Formula & Space group & Case & Theory & Remark & Result & measured \\
\hline
cubic tungsten(IV) oxide (WO2) & Fm-3m & In-on-W substitution, 1 out of 8 & HSE & - & DOS within ~0.4 eV of E_F 0.694 states/eV per atom & - \\
pyrochlore Y2Pt2O7 & - & p-type transport & HSE06 with spin–orbit coupling & The holes are so heavy that they may hop rather than move in bands, which the calculation assumes & thermopower at 600 K for a doping level of 1e+18 cm⁻³ 834 uV/K; thermopower at 600 K for a doping level of 1e+19 cm⁻³ 636 uV/K; thermopower at 600 K for a doping level of 1e+20 cm⁻³ 438 uV/K; thermopower at 600 K for a doping level of 1e+21 cm⁻³ 240 uV/K & - \\
YPdGa3 & Pnma & - & r²SCAN & - & maximum ρλ over the transport axes 35.8 ×10⁻¹⁶ Ω m² & - \\
monoclinic LiBS2O8 & Pc & - & r²SCAN & - & average Li Bader charge 0.92 e; average B Bader charge 2.46 e; average S Bader charge 4.10 e; average O Bader charge -1.45 e & - \\
tetragonal Fe5Ga2Al & I4/mmm & - & r²SCAN & - & 450 nm reflectance 51 %; 550 nm reflectance 49 %; 633 nm reflectance 47 %; 650 nm reflectance 48 % & - \\
monoclinic GeSeS & P2_1/c & Se interstitial, at the chemical potential limit most favorable to the defect & r2SCAN+rVV10 with HSE06 band edges & - & defect formation energy at mid-gap 0.85 eV & - \\
tetragonal CoAgZn6 & P4/mmm & - & r²SCAN & - & average Co Bader charge -0.13 e; average Ag Bader charge -0.36 e; average Zn Bader charge 0.08 e & - \\
trigonal CaFeTeO6 & P312 & - & r2SCAN+U & Force constants that were fitted to randomly displaced supercells do give a clearly imaginary mode, which these waves may have missed & constant-volume specific heat capacity at 298 K 0.522 J/(g K) & - \\
orthorhombic In2HfO5 & Pnma & - & HSE & - & computed bandgap 3.14 eV & - \\
orthorhombic WMoS4 & Amm2 & p-type transport & HSE06 with spin–orbit coupling & - & max. power factor/τ (Seebeck magnitude ≥ 100 μV/K, T = 300 K) 3.6 ×10¹⁰ W/(m K² s); max. power factor/τ (Seebeck magnitude ≥ 100 μV/K, T = 600 K) 10 ×10¹⁰ W/(m K² s); max. power factor/τ (Seebeck magnitude ≥ 100 μV/K, T = 900 K) 24 ×10¹⁰ W/(m K² s) & - \\
hexagonal LaGdNi4Ga2 & P-6m2 & - & GGA-PBEsol & - & formation energy -0.53 eV atom⁻¹ & - \\
KFeSe2 & C2/c & - & r2SCAN+rVV10 & - & compression modulus 22 GPa & - \\
cubic Cs4SnO4 & P-43n & - & r²SCAN & - & cell volume per atom 25.2 Å³/atom & Cs4SnO4 (P21/c): volume = 25.88 Å³/atom (diffraction) \\
tetragonal HfZr5In4 & P4/mmm & - & r²SCAN & - & shear modulus μ 52.2 GPa; modulus of elasticity in tension 133 GPa; Poisson ratio 0.28; density ρ 8.16 g/cm^3; bulk modulus 100 GPa; universal anisotropy index (5G_V/G_R + K_V/K_R − 6) 1.2 & - \\
cubic AuZn3 & Pm-3m & same cell size and shape as AuNi3 & r2SCAN+SOC & - & DOS within ~0.2 eV of E_F 0.178 states/eV per atom & - \\
monoclinic Sc4SnPTe2 & P2/m & - & HSE & - & computed bandgap 0.00 eV & - \\
hexagonal tungsten sulfide selenide (WSeS) & P-6m2 & missing W atom, 1d (1/3, 2/3, z) with z = 0.5, growth limit where the defect's ΔH_f is lowest & r2SCAN+rVV10 with HSE06 band edges & - & defect formation energy at mid-gap 3.52 eV & - \\
cristobalite-type BPO4 & I-4 & at 300 K & r²SCAN & - & frequency below which phonons contribute 50% of κ_L 136 cm⁻¹; frequency below which phonons contribute 90% of κ_L 291 cm⁻¹ & - \\
CsSeO4 & P-1 & - & HSE & - & cell volume per atom 21.8 Å³/atom & - \\
monoclinic PtSnF6 & C2/m & - & r2SCAN+rVV10 & - & cell volume per atom 14.2 Å³/atom & - \\
orthorhombic La3Ni2Ga3 & Cmcm & - & r²SCAN & - & compression modulus 63 GPa & - \\
rhombohedral InGa2AlO6 & R-3 & - & r²SCAN & - & lowest zone-center optical phonon frequency (negative if imaginary) 116.1 cm⁻¹ & - \\
tetragonal Rh2Fe3 & I4/mmm & - & PET-OMat-S (machine-learned potential) & - & lowest zone-center optical phonon frequency (negative if imaginary) 119.7 cm⁻¹ & - \\
Sr2Os4GeP3 & Amm2 & at 6 GPa & r²SCAN & - & cell volume per atom 17.3 Å³/atom & - \\
trigonal Tl2Ba3UO9 & P-3m1 & - & r2SCAN shifted to the HSE06 gap & - & n(0) 2.18; high-frequency relative permittivity 4.77; real refractive index (589 nm) 2.30; Δn (long-wavelength limit) 0.011; birefringence at a wavelength of 589 nm 0.052; direct optical absorption onset E_onset at 1 μm⁻¹ 2.76 eV & - \\
trigonal MgTiTeO6 & P-31c & temperature: 300 K & r²SCAN & - & median phonon mean free path for heat conduction 36 nm; median group velocity v_g of the heat carriers 3.5 km s⁻¹; median relaxation time τ of the heat carriers 9.9 ps & - \\
tetragonal Ni3Pd5Cu4 & P4/mmm & double counting: fixed, bands: r2scan, kelvin: 600 & r2SCAN+DMFT at 600 K with a fixed double counting & - & share of the density of states projected onto magnetic ions at the poorer gap edge in dynamical mean-field theory (0 if there is no gap or a wide band sets it) 0.00 % & - \\
langasite-type La3Ga5SnO14 & - & N-on-O substitution, Wyckoff site 6g, x = 0.08, y = 0.23, z = 0.76 & r2SCAN with HSE06 band edges & By its imaginary polar vibration the perfect crystal would distort at 0 K, and these numbers are for the undistorted form & zero-phonon line for electron capture in charge state 0 2.86 eV; d_FC (electron capture, initial charge state 0) 1.60 eV; mean phonon energy ħω for electron capture at q = 0 42 meV; configuration-coordinate crossing-point barrier for electron capture by the 0 charge state 0.25 eV; PL peak position for radiative electron capture by the 0 charge state 1.26 eV; FWHM at 300 K of the luminescence from electron capture by a centre of charge 0 0.74 eV & - \\
orthorhombic MnC5O5I & Cmcm & - & r2SCAN+U+rVV10 & - & electron density-of-states effective mass 2.4 m₀; CB effective density of states at 300 K 9.3e+19 cm^-3; spacing of the two lowest CBs 0.11 eV; valence-band hole effective mass 10 m₀; hole DOS effective mass 9.5 m₀; VB effective density of states at 300 K 7.4e+20 cm^-3 & - \\
cubic SrMg3Ni & Pm-3m & - & r²SCAN & - & bare intraband plasma frequency ħω_p 4.15 eV; first (lowest) plasmon energy 10.55 eV; α_s (opaque sample) 43 %; visible light transmittance of a 10 nm film 21 %; avg. Im ε_inter for λ from 800 to 2500 nm 18 & - \\
CaBiRh2O6 & R3 & - & r²SCAN & - & DOS at E_F 0.42 per eV per atom & - \\
trigonal GdYPI2 & P3m1 & - & r2SCAN+rVV10 & - & density of states at the Fermi energy including spin-orbit interaction 0.26 per eV per atom & - \\